Calculated properties

Crystal, Space group, Case, experiment, Functional, Remark, Result
Ba4AsTe2Cl, P2/m, -, -, r2SCAN+rVV10, -, electron DOS effective mass 0.53 m₀; 300 K effective density of conduction-band states N_C 9.7e+18 cm^-3; splitting between the lowest and second-lowest conduction bands 0.00 eV; m_h 0.67 m₀; m_dh* 0.89 m₀; valence band effective density of states N_v at 300 K 2.1e+19 cm^-3
schmitterite (uranyl tellurite), -, (100) face, -, r2SCAN+rVV10, the crystal distorts in a learned potential, surface electron affinity E_ea calculated with a semilocal XC functional 4.13 eV; depth of the valence band maximum below the vacuum level in semilocal DFT 6.53 eV
Cr2MoCo5 intermetallic, Cmmm, -, -, hybrid DFT (HSE06), -, electronic DOS in a window of about ±0.2 eV centered on the Fermi energy 0.588 states/eV per atom
Ba3TiBi3 intermetallic, Cmce, -, -, r2SCAN+rVV10, -, V_zz(Ti) 2.58 ×10²¹ V/m²; asymmetry parameter η of the Ti EFG tensor 0.27; modulus of the titanium nuclear quadrupole coupling e²Qq/h 15.4 MHz; highest zero-field quadrupole resonance frequency of the Ti nuclei 3.28 MHz
MgCd3SeTe3, P3m1, -2.4% biaxial strain in the (0001) plane, -, DFT (PBEsol), -, strong-absorption edge at α = 10 × 10⁴ cm⁻¹ 2.499 eV; reflectance R at λ = 589 nm 26.88 %; real part of the complex refractive index at 589 nm 3.110; k (589 nm) 0.346; real part of the complex refractive index at 193 nm 1.457; k (193 nm) 2.192
Sc2AgAl intermetallic, P4/mmm, -, -, DFT (r2SCAN), -, width of the hyperbolic region 0.00 eV; interband ε_2 averaged over 800–2500 nm 27
rubidium strontium neptunium chloride (RbSrNpCl6), P-31c, -, -, r2SCAN+rVV10, -, ΔH_f -2.54 eV atom⁻¹
K2PbS2, P21/c, -, -, r2SCAN+rVV10, -, convex hull distance ΔE_hull 18 meV per atom; energy of cohesion 3.28 eV atom⁻¹; theoretical density 3.72 g/cc; ΔH_f (incl. SOC) -1.034 eV atom⁻¹
LaTiO2N (LTON), P1, -, -, DFT (r2SCAN), -, La 5d electron count per atom (filled states) 1.2; VBM-referenced center of mass of the occupied La 5d partial DOS -3.80 eV; La 4f electron count per atom (filled states) 0.2; VBM-referenced center of mass of the occupied La 4f partial DOS -2.68 eV; Ti 3d electron count per atom (filled states) 2.0; VBM-referenced center of mass of the occupied Ti 3d partial DOS -4.09 eV
CaYNi2 intermetallic, P4/mmm, -, -, SG4, -, min. optical phonon freq. at Γ (imag. as negative) 97.17 cm⁻¹
silver vanadium fluoride (Ag2VF6), P42/mnm, -, -, r2SCAN+U, -, magnetization M 0.00 Bohr magnetons per atom
calcium yttrium oxide (CaY2O4), Cmcm, -, -, DFT (r2SCAN), -, elastic modulus c11 288 GPa; elastic modulus c12 61.6 GPa; elastic modulus c13 52.0 GPa; elastic modulus c22 252 GPa; elastic modulus c23 101 GPa; elastic modulus c33 206 GPa
Pb4Cd2Se5Te, P-3m1, "+1.5% biaxial strain in the (0001) plane, other dimensions held", -, hybrid DFT (HSE06), -, mean NN distance 3.042 Å; shortest Te–neighbor distance in the first coordination shell 3.063 Å; maximum distance from Te to its first-shell neighbors 3.063 Å
sodium calcium actinium sulfide (NaCa2AcS4), P2/m, -, -, r2SCAN+rVV10, -, electron DOS effective mass 0.71 m₀; 300 K effective density of conduction-band states N_C 1.5e+19 cm^-3; splitting between the lowest and second-lowest conduction bands 2.04 eV; m_h 1.4 m₀; m_dh* 1.9 m₀; valence band effective density of states N_v at 300 K 6.5e+19 cm^-3
1L-Cu2WS4/1L-InSe, -, -, -, r2SCAN+rVV10 with HSE06 band edges, -, conduction band discontinuity ΔE_c (positive if higher in the top layer) 0.220 eV
Mn2Au intermetallic, I4/mmm, -, -, DFT (r2SCAN), without LO-TO splitting, top zone-centre optical mode 220 cm⁻¹
HfZr3S8, R-3m, -, -, r2SCAN+rVV10, -, Pugh's ratio B/G 1.84; longitudinal elastic wave velocity (v_l) 3.86 km s⁻¹; transverse wave speed c_T 2.16 km s⁻¹; mean acoustic wave velocity 2.41 km s⁻¹; Debye characteristic temperature 251 K; minimum lattice thermal conductivity κ_min 0.56 W/mK
α-Zr2N2S, -, p-type transport, -, r2SCAN + SOC, "The undoped crystal's own electrons and holes change the coefficient by 10 μV/K or more up to 10¹⁸ per cm³ at 900 K, and the second set's often at heavier doping and lower temperature too. Those values hang on the gap, and on giving electrons and holes the same relaxation time. r2SCAN usually makes a gap too narrow. HSE06 gives these bands a gap of 1.42 eV", maximum PF/τ at 300 K 2.8 ×10¹⁰ W/(m K² s); maximum PF/τ at 600 K 9.5 ×10¹⁰ W/(m K² s); maximum PF/τ at 900 K 20 ×10¹⁰ W/(m K² s)
GaAlN2, Pna21, temperature: 300, -, hybrid DFT (HSE06), -, HSE06 lattice thermal conductivity κ_lat in the c direction at 300 K from the phonon Boltzmann equation 113.82 W/mK
thallium manganese tin telluride (Tl2MnSnTe4), I-42m, -, -, r2SCAN+rVV10 and PBEsol+U, -, total (electronic + ionic) dielectric constant 30.8
rubidium actinium yttrium selenide (Rb2AcYSe4), P2/m, -, -, rMGGAC, -, reciprocal of the direction-averaged inverse hole effective mass 0.658 m₀
SrSbAsO6, P312, at 600 K, -, DFT (r2SCAN), -, phonon frequency at which cumulative κ_lat reaches 50% of the total 79 cm⁻¹; phonon frequency at which cumulative κ_lat reaches 90% of the total 231 cm⁻¹
Ti6Ga2Al intermetallic, P-62m, -, -, DFT (r2SCAN), -, shear modulus G 55.9 GPa; modulus of elasticity 144 GPa; Poisson's ratio (μ) 0.29; theoretical density 4.99 g/cc; B 112 GPa; Ranganathan–Ostoja-Starzewski anisotropy index 1.4
cerium iron nickel nitride (Ce2FeNiN), P4/mmm, -, -, DFT (PBEsol), -, electronic DOS in a window of about ±0.2 eV centered on the Fermi energy 1.949 states/eV per atom; modulus of rigidity (Hill average) 30.17 GPa; polycrystalline Young's modulus (Hill) 83.98 GPa; C11 197.4 GPa; C12 73.73 GPa; C13 75.58 GPa
potassium sodium protactinium oxide (KNa3Pa4O12), Im-3, -, -, DFT (r2SCAN), -, ΔH_f -3.32 eV atom⁻¹
CuGeO3 (copper metagermanate), C2/m, -, -, r2SCAN+rVV10, -, mean on-site interatomic force constant (IFC) for Cu 207 N/m; mean on-site interatomic force constant (IFC) for Ge 554 N/m; mean on-site interatomic force constant (IFC) for O 271 N/m
alpha-wolfram, -, -, C44 160 GPa (bcc), rev-vdW-DF2, -, C33 536 GPa; C44 146 GPa; C66 146 GPa
FeSi-type PdGa, -, -, "formation enthalpy -0.7421 eV/atom (powder, direct synthesis calorimetry)", vdW-DF-cx, -, ΔH_f -0.67 eV atom⁻¹
indium aluminum selenide (In2AlSe4), P-42c, -, -, PET-OMat-S (machine-learned potential), -, ω_max(Γ) of the simulation cell 343.5 cm⁻¹; energy relative to the I-42m ordering 31.08 meV per atom
CaYRh2In4 intermetallic, Amm2, -, -, DFT (r2SCAN), -, average Bader volume per Ca atom 14.0 Å³; average Bader volume per Y atom 17.0 Å³; average Bader volume per Rh atom 24.0 Å³; average Bader volume per In atom 23.9 Å³
C6H9ClN2, P-1, -, -, r2SCAN+rVV10, -, convex hull distance ΔE_hull 248 meV per atom; energy of cohesion 4.45 eV atom⁻¹; theoretical density 1.43 g/cc
ordered Zr0.2Ti0.8Ru, P4/mmm, -, -, DFT (r2SCAN), -, interband ε_2 averaged over 800–2500 nm 20